DFT results

formula; space group; system; functional; remark; result; observed
ordered SrNi2Ge0.5Si0.5; No. 164; -; r²SCAN; -; "strontium electric field gradient (V_zz) -9.89 ×10²¹ V/m²; quadrupole asymmetry parameter for strontium 0.00; absolute value of eQV_zz/h at the strontium nucleus 73.0 MHz; highest Sr NQR frequency 12.2 MHz; germanium electric field gradient (V_zz) 13.8 ×10²¹ V/m²; quadrupole asymmetry parameter for germanium 0.00"; -
Ce4NS3Cl3; No. 36; -; r²SCAN; -; "energy above the convex hull 0.0 meV atom⁻¹; cohesive energy E_c 5.51 eV atom⁻¹; ρ 4.89 g/cc"; -
FeLaGe; No. 129; -; r2SCAN with spin–orbit coupling; -; m_orb(Fe) for M ∥ [1 −1 0] 0.063 μB; -
Y2MgIn9; P4/mmm; -; r²SCAN; -; "⟨V_Bader⟩(Y) 17.4 Å³; ⟨V_Bader⟩(Mg) 7.8 Å³; ⟨V_Bader⟩(In) 27.9 Å³"; -
AgInxAs1−xSe2 (x = 0.25); No. 166; random substitutional alloy; r²SCAN; The cell didn't keep the structure that is given, since it was strained by 4%, so its values are those of a distorted form; mean atomic volume 23 A^3/atom; -
Cr3Ca5O13; No. 1; -; r2SCAN+U; -; "Bader partial charge averaged over Ca sites 1.62 e; Bader partial charge averaged over Cr sites 2.11 e; Bader partial charge averaged over O sites -1.11 e"; -
IrNaRbCl6; No. 149; -; HSE06; -; calculated minimum vertical gap between the valence and conduction bands 1.41 eV; -
Pt2CoTe6; No. 162; -; r2SCAN+rVV10; -; "11 component of the elastic stiffness tensor in Voigt notation 164 GPa; 12 component of the elastic stiffness tensor in Voigt notation 54.0 GPa; 13 component of the elastic stiffness tensor in Voigt notation 29.2 GPa; 33 component of the elastic stiffness tensor in Voigt notation 54.0 GPa; 44 component of the elastic stiffness tensor in Voigt notation 28.8 GPa; 15 component of the elastic stiffness tensor in Voigt notation 14.4 GPa"; -
SnLi2S3; No. 15; -; r²SCAN; -; "average on-site harmonic force constant for lithium 22 N/m; average on-site harmonic force constant for tin 182 N/m; average on-site harmonic force constant for sulfur 103 N/m"; -
C12H10Na2O6P2; No. 15; -; r2SCAN+rVV10; -; mean atomic volume 10 A^3/atom; volume 10.45 Å³/atom (110 K, diffraction)
TaRhZn; P63/mmc; -; r²SCAN; -; mean atomic volume 15 A^3/atom; -
SnZrHfBa3O9; No. 156; -; PBEsol; -; m_e* 0.78 m_e; -
CoTh6Cl15; Im-3m; -; r2SCAN+rVV10; -; "cobalt electric field gradient (V_zz) 0.00 ×10²¹ V/m²; thorium electric field gradient (V_zz) -17.4 ×10²¹ V/m²; quadrupole asymmetry parameter for thorium 0.00; absolute value of eQV_zz/h at the thorium nucleus 1305 MHz; highest Th NQR frequency 392 MHz"; -
Ba2Ge2Te5; No. 33; F_Te, lattice site 4a (0.08 0.7 0.55), growth environment most favourable for its incorporation; r2SCAN+rVV10 with HSE06 band edges; -; "defect formation energy ΔH_D,q (q = +1, E_F = E_V) 0.65 eV; defect formation energy ΔH_D,q (q = 0, E_F = E_V) 1.85 eV; defect formation energy ΔH_D,q (q = -1, E_F = E_V) 2.17 eV"; -
BiSiF7; P21; at 300 K; r²SCAN; -; "50% thermal conductivity accumulation frequency 49 cm^-1; 90% thermal conductivity accumulation frequency 503 cm^-1"; -
InMnLa3S7; No. 173; -; r²SCAN; -; "average on-site harmonic force constant for lanthanum 108 N/m; average on-site harmonic force constant for manganese 69 N/m; average on-site harmonic force constant for indium 177 N/m; average on-site harmonic force constant for sulfur 101 N/m"; -
InIrHfMg; No. 216; -; PBEsol+D3(BJ)-ATM; -; "elastic modulus C44 115.2 GPa; Poisson's ratio from the Hill-averaged bulk and shear moduli 0.334"; -
Zn2Mg9Ba; No. 141; -; r²SCAN; -; "lightness in the CIE L*a*b* color space 90; CIE a* 0.00; color parameter b* -2; CIELAB chroma C* 2"; -
amorphous ZrO2; -; Ag_Zr; HSE06; "this method missed its lab check; a learned potential made the glass"; "trap level σ over sites (vertical transition 0 → -1, energies from E_v) 0.59 eV; trap level σ over sites (vertical transition -1 → -2, energies from E_v) 0.23 eV; trap level σ over sites (vertical transition -2 → -1, energies from E_v) 0.19 eV; trap level σ over sites (vertical transition -2 → -3, energies from E_v) 0.23 eV; trap level σ over sites (vertical transition -3 → -2, energies from E_v) 0.36 eV"; -
Mg3Hg; P63/mmc; -; r²SCAN; -; "imaginary dielectric function ε_2 (interband only) at 3 eV 11; imaginary dielectric function ε_2 (interband only) at 5 eV 1.7"; -
Nb5B6; Cmmm; (021) surface, ending in half a plane of Nb over Nb, Nb and B; r²SCAN; -; surface energy σ 4.0 J m-2; -
W3Hf on amorphous SiO2; -; -; r2SCAN with HSE06 band edges; "a learned potential made the glass; doubtful"; p-type SBH 5.296 eV; -
FeMnNiS3; No. 11; -; r2SCAN+rVV10; -; "nickel electric field gradient (V_zz) 3.84 ×10²¹ V/m²; quadrupole asymmetry parameter for nickel 0.67; absolute value of eQV_zz/h at the nickel nucleus 15.1 MHz; highest Ni NQR frequency 8.06 MHz; manganese electric field gradient (V_zz) 1.66 ×10²¹ V/m²; quadrupole asymmetry parameter for manganese 0.19"; -
SrLi4P2; R-3m; -; HSE06; -; formation energy per atom -0.9 eV atom⁻¹; -